Simulation summary

When Mg5In (R32) is calculated with LAK, the volume per atom is 22.6 Å³ per atom.

We ran r2SCAN+rVV10 on ZrC₂N₄ (R3c) and found that its volume per atom is 9.2 Å³ per atom.

We ran OFR2 on W₄Si₃C (Fmm2) and found that its volume per atom is 13.8 Å³ per atom.

We ran r2SCAN+rVV10 on LiCa₂PaTe₄ (P2/m) and found that its volume per atom is 30.8 Å³ per atom.

When RbTl₂UI₈ (P1̄) is calculated with r2SCAN+U, the volume per atom is 47.9 Å³ per atom.

We ran r2SCAN+U+rVV10 on Cu₂TiO₄ (C2/c) and found that its volume per atom is 11.0 Å³ per atom.

We ran GAM on ordered Sn₀.₅Ge₀.₂₅Si₀.₂₅ (I4̄2d) and found that its volume per atom is 29.7 Å³ per atom.

We ran r2SCAN+rVV10 on HfNCl (R3̄m) and found that its volume per atom is 16.9 Å³ per atom.

We ran r2SCAN+rVV10 on PaH₃F₉ (Cc) and found that its volume per atom is 13.5 Å³ per atom.

When YHf₃N₄ (Cmmm) is calculated with r²SCAN, the volume per atom is 12.2 Å³ per atom.

We ran r2SCAN+U on CaFe(SO₄)₂ (C2/m) and found that its volume per atom is 12.7 Å³ per atom.

When Ti₃Ta₂NbC₆ (C2/m) is calculated with r²SCAN, the volume per atom is 10.7 Å³ per atom.

We ran r2SCAN+U on TlNp₂F₈ (C2/m) and found that its volume per atom is 15.9 Å³ per atom.

Measurements on CO2 (Pa-3) at ambient pressure find a volume of 14.82 Å³/atom (150 K, diffraction). When CO2 (P42/mnm) (at 1 GPa) is calculated with SCAN+rVV10, the volume per atom is 12.1 Å³ per atom.

When HfZr3Pt8 (Immm) is calculated with HSE, the volume per atom is 17.3 Å³ per atom.

When CuSiTe3 (R-3) is calculated with r2SCAN+D3(BJ), the volume per atom is 25.4 Å³ per atom.

When HgV2O6 (Pbca) is measured, the volume is 11.69 Å³/atom (293 K, diffraction). We ran r²SCAN on HgV2O6 (Pbca) and found that its volume per atom is 11.7 Å³ per atom.

When YAl₃S₆ (P3̄1m) is calculated with r2SCAN+rVV10, the volume per atom is 22.3 Å³ per atom.

We ran GGA-PBEsol on SrLiZnAs₂ (I4̄m2) and found that its volume per atom is 20.2 Å³ per atom.

When ZrS3 (P21/m) (+3% uniaxial strain along [010]) is calculated with PET-OMat-S+D3(BJ) (machine-learned potential), the volume per atom is 20.4 Å³ per atom.

When Pt2SiGe (Pmc21) is calculated with r²SCAN, the volume per atom is 15.8 Å³ per atom.

We ran r²SCAN on Sc₃HfZn₄ (P4/mmm) and found that its volume per atom is 18.2 Å³ per atom.

We ran r2SCAN+U+rVV10 on CsCrVCl₆ (P312) and found that its volume per atom is 29.4 Å³ per atom.

In experiments on EuZnSi (P63/mmc), the volume is 23.02 Å³/atom (diffraction). We ran HSE on EuZnSi (P63/mmc) and found that its volume per atom is 23.2 Å³ per atom.